Simulation summary

## AlBAs$_{2}$ (R3m, rhombohedral)
HSE06@PBE results
theoretical minimum direct band gap: 1.323 eV

## Al$_{2}$InN$_{3}$ (P$\bar{3}$m1, trigonal)
PBE0@PBE results
theoretical minimum direct band gap: 4.909 eV

## Al3P2As (Imm2), (010) surface, 11.8 Å film
PBE+D3 results
theoretical minimum direct band gap: 1.618 eV

## NaInO2 (R-3m)
DFT (PBEsol) results
theoretical minimum direct band gap: 2.067 eV
expt.: band gap = 3.9 eV (powder)

## zinc-blende ZnTe (110), d$_{slab}$ = 6.5 Å
HSE06@PBE results
theoretical minimum direct band gap: 2.555 eV
expt.: bulk ZnTe (F-43m): band gap = 2.39 eV (2 K)

## alpha-quartz beryllium fluoride
HSE06@PBE results
theoretical minimum direct band gap: 10.99 eV

## MgBeSe2 (P3m1)
DFT-LDA results
theoretical minimum direct band gap: 2.622 eV

## Al$_{2}$InScN$_{4}$ (P4mm, tetragonal)
GW (G₀W₀@PBE) results
theoretical minimum direct band gap: 2.063 eV